With r²SCAN+rVV10, we obtain for F-43m BeSe(110) on F-43m LuNiSb(110) a work of separation of 0.710 J/m², a shortest distance across of 2.36 Å and an interface dipole of 0.824 eV. With GGA-PBEsol, we obtain for a HfNi₂Te₃(110) slab (space group C2/m) (thickness t = 11.2 Å) a density of states within about 0.2 eV of the Fermi level of 0.632 states/eV per atom. With r²SCAN+U, we obtain for Zn₁₁Fe₂O₁₄ (space group R3m) a largest atomic moment of 4.06 μB and a lead of parallel spins over the best other order of -135 meV per magnetic atom. With r²SCAN+rVV10 with HSE06 band edges, we obtain for La on Ga's site in La3ZnGaSe7 (space group P63) (in the growth that favours it most) a formation energy with Fermi level at valence band top (charge 0) of 2.45 eV, a formation energy with Fermi level at valence band top (charge -1) of 4.32 eV and a formation energy with Fermi level at valence band top (charge -2) of 6.12 eV. Calculations on Ca₆Ti₅O₁₄H₃(OH) (space group Pm) (treated as non-magnetic) with r²SCAN+U yield an energy of formation of -2.87 eV per atom. With r²SCAN, we obtain for V₆CrFe (space group Cmmm) a net moment of 0.00 μB per atom. With r²SCAN, we obtain for Ho₅S₇ (space group C2/m) a contrast of the reflectance between polarisations at 633 nm of 7 points, a mean ε2 of the transitions between bands from 800 to 2500 nm of 3.3, a mean absorption of a small sphere in water from 700 to 1350 nm of 10.9 μm² per μm³ and a mean absorption of a small sphere in water from 400 to 700 nm of 2.7 μm² per μm³. Calculations on a 2D form of ZrGeSSe₃ (space group Cmc2₁) (thickness of 2 layers) with HSE06+D3 yield a cleavage energy of 0.28 J/m². With HSE, we obtain for Cs2ZnSnTe4 (space group I-42m) a calculated least direct gap of 2.08 eV and a calculated band gap with spin-orbit coupling of 1.25 eV. With r²SCAN, we obtain for tetraindium tritelluride (space group Pnnm) an energy of formation of -0.40 eV per atom. In the lab, In4Te3 (Pnnm) shows a formation enthalpy of -235.5 kJ/mol (powder, 298.15 K, bomb calorimetry of the reaction with Te to InTe). Calculations on YScPd₂Sb₂ (space group Pm) with r²SCAN yield a calculated band gap of 0.29 eV. With r²SCAN with HSE06 band edges, we obtain for Al vacancy in Al2O3 (space group Pbcn) (in the growth that favours it most) a formation energy with Fermi level in mid gap of 1.32 eV. With r²SCAN, we obtain for CsSr(N3)3 (space group C2/c) a strongest infrared line of 2169 cm-1, a strongest infrared line's intensity of 3172 km/mol, a total infrared intensity of 6105 km/mol and a highest polar longitudinal frequency of 2239 cm-1. With optPBE-vdW, we obtain for Mg₄Pd₃Cd (space group R3̄m) a volume of 17.3 Å³ per atom. With r²SCAN+rVV10, we obtain for Ba₃(PSe₄)(PO₄) (space group P1̄) an energy of formation of -2.26 eV per atom. Calculations on monoclinic Ga2S3 (space group Cc) with r²SCAN shifted to the HSE06 gap yield a refractive index at 589 nm (at 28° from a) of 2.42, a refractive index at 589 nm (along b) of 2.45 and a refractive index at 589 nm (at 59° from c) of 2.47.